formula & space group & system & observed & method & remark & result \\
\hline
film of Rb$_3$AuO (110) on Ba$_2$TiO$_4$ (10-1) & - & - & - & r2SCAN+rVV10 & - & interface separation energy 0.714 J/m2; d$_{min}$ (film–substrate) 2.37 Å; dipole-induced potential shift at the interface -2.42 eV \\
rhombohedral Mn$_3$Cu$_3$S$_8$ & R-3m & - & - & DFT (r2SCAN) & - & EFG V$_{zz}$ (Mn) 1.64 ×10²¹ V/m²; η of the EFG at Mn 0.57; Mn quadrupolar coupling constant C$_Q$ (absolute value) 13.1 MHz; position of the highest-frequency peak in the manganese NQR spectrum 3.72 MHz \\
monoclinic Y2O3 & C2/m & - & - & DFT (r2SCAN) & - & average nearest-neighbor distance around Y (CN = 6) 2.316 Å \\
rhombohedral ScBiTe$_3$ & R3m & 2D form, thickness of 2 layers & - & HSE06+D3 & doubtful & cleaving energy 0.3 J/m2 \\
orthorhombic InBiBa$_2$Se$_5$ & Cmc2$_1$ & - & - & rev-vdW-DF2 & - & enthalpy of formation -1.3 eV per atom \\
tetragonal SnY$_4$Sb$_2$ & I-42d & - & - & r2SCAN+rVV10 & - & Drude plasma frequency 1.77 eV; rms electron group velocity at E$_F$ 2.69 ×10⁵ m/s; λ × ρ$_0$ 45.4 ×10⁻¹⁶ Ω m²; min. plasma freq. 1.75 eV; maximum Drude plasma frequency 1.81 eV; ρ$_{0λ}$ along the best axis 43.5 ×10⁻¹⁶ Ω m² \\
amorphous Ni62N23Mo15 & - & - & - & DFT (r2SCAN) & a learned potential made the glass; this method failed its lab check & thermal conductivity κ at 100 K 2.08 W/(m K); thermal conductivity κ at 150 K 2.98 W/(m K); thermal conductivity κ at 200 K 3.81 W/(m K); thermal conductivity κ at 250 K 4.62 W/(m K); thermal conductivity κ at 400 K 7.03 W/(m K); thermal conductivity κ at 500 K 8.67 W/(m K) \\
orthorhombic CuPdCa & Imma & - & - & SevenNet-0 (machine-learned potential) & - & enthalpy of formation -0.5 eV per atom \\
film of Mo$_2$C (101) on Y$_2$SiO$_5$ (10-1) & - & - & - & r2SCAN+rVV10 & - & d$_{min}$ (film–substrate) 2.03 Å; dipole-induced potential shift at the interface 0.62 eV \\
triclinic Nb$_3$Al$_4$O$_{14}$ & P-1 & - & - & DFT (r2SCAN) & - & B$_0$ 188 GPa \\
layered LiCrO2 & R-3m & - & volume 8.76 Å³/atom (diffraction) & PET-OMat-S (machine-learned potential) & - & cell volume per atom 9 Å³/atom \\
C20H40CuN6O6 & P-1 & - & - & hybrid DFT (HSE06) & - & maximum absolute local magnetic moment on Cu (atomic-sphere integration) 0.67 μB \\